DFT results

DFT-HSE06 run on Tm₂C₃O₉ in I2₁3 (remark: 4f levels left out) finished: theoretical energy gap = 7.9 eV
DFT-r2SCAN run on CaMg5As4 in P-3m1 finished: theoretical energy gap = 1.5 eV
r2SCAN+D3(BJ) run on Mg₂Cd₂SSe₃ in Amm2 finished: theoretical energy gap = 2.1 eV
DFT-r2SCAN run on Co₄Ca₃P₄ in I-43m finished: theoretical energy gap = 0.0 eV
GFN1-xTB (tight binding) run on boron nitride in F-43m, +2% biaxial strain in the (111) plane, other dimensions held finished: theoretical energy gap = 9.2 eV; vs expt.: unstrained BN (zinc blende, F-43m): band gap = 6.2 eV (soft x-ray emission spectroscopy)
DFT-HSE06 run on LaZn2As2, (10-11) film, about 10 Å thick (on the ordered crystal's own axes), with Ga for the outermost Zn finished: theoretical energy gap = 0.0 eV
DFT-HSE06 run on SnCdCu₂Se₂S₂ in C2 finished: theoretical energy gap = 0.9 eV
DFT-HSE06 run on cuprous chromite in R-3m finished: theoretical energy gap = 3.3 eV; vs expt.: band gap = 3.2 eV